Calculated properties

Within r2SCAN+rVV10, sillenite bismuth silicon oxide is found to have a B_0 of 70 GPa. Experiment gives it a bulk modulus of 63 GPa (powder, synchrotron X-ray diffraction under pressure).

Within LDA, trigonal sodium barium vanadium fluoride NaBaVF6 (P312) is found to have a B_0 of 63 GPa.

tetragonal InGeTe2 (P4/mmm) was studied in r2SCAN, where its B_0 equals 48 GPa.

tetragonal HfV2In4 intermetallic (I4/mmm) was studied in PET-OMAD-S (machine-learned potential) (remark: doubtful: the cell is unstable against strain in DFT), where its B_0 equals 115 GPa.

rhombohedral Hf4BN2 (R-3m) was studied in r2SCAN, where its B_0 equals 201 GPa.

tetragonal CuLi2SbSe4 (I-42m) was studied in PBEsol, where its B_0 equals 38 GPa.

orthorhombic B4NP2As (Pmm2) was studied in GFN1-xTB (tight binding), where its B_0 equals 184 GPa.

tetragonal lutetium nickel borocarbide (I4/mmm) was studied in BEEF-vdW, where its B_0 equals 182 GPa.

Within PBEsol, orthorhombic yttrium nickel silicide Y3Ni4Si4 (Immm) is found to have a B_0 of 135 GPa.

monoclinic Cd2Mg2Te3S (Pm) was studied in PBEsol, where its B_0 equals 21 GPa.

Within r2SCAN, tetragonal scandium tungsten carbide ScW3C (P4/mmm) is found to have a B_0 of 255 GPa.

rhombohedral K5Sn2 intermetallic (R-3m) was studied in r2SCAN+rVV10, where its B_0 equals 13 GPa.

hexagonal lithium peroxide (P63/mmc) was studied in r2SCAN, where its B_0 equals 81 GPa. When it is measured, the bulk modulus is 94.77 GPa (powder, synchrotron XRD in a diamond anvil cell to 57 GPa).

monoclinic SrMg11Zn intermetallic (C2/m) was studied in r2SCAN, where its B_0 equals 38 GPa.

ScAgCuSi (F-43m) was studied in HSEsol, where its B_0 equals 122 GPa.

monoclinic platinum chromium oxide PtCr2O8 (C2/m) was studied in r2SCAN+rVV10, where its B_0 equals 38 GPa.

Cs2TeBr4Cl2 (I4/mmm) was studied in r2SCAN+rVV10, where its B_0 equals 15 GPa.

orthorhombic Ta2Nb3Pt intermetallic (Cmmm) was studied in MACE-MPA-0 (machine-learned potential), where its B_0 equals 205 GPa.

Within r2SCAN+rVV10, rhombohedral Sr2AuAl intermetallic (R3m) is found to have a B_0 of 24 GPa.

Within r2SCAN, tetragonal HfZrAg intermetallic (I4mm) is found to have a B_0 of 114 GPa.

Within r2SCAN+rVV10, orthorhombic barium gallium titanium telluride Ba2GaTiTe5 (Cmc21) is found to have a B_0 of 34 GPa.

SrPd2Si2 (I4/mmm) was studied in r2SCAN, where its B_0 equals 100 GPa.

trigonal Zr6O2N (P-31m) was studied in SevenNet-0 (machine-learned potential), where its B_0 equals 188 GPa.

tetragonal Mg4RbPAs2 (P4/mmm) was studied in LDA, where its B_0 equals 33 GPa.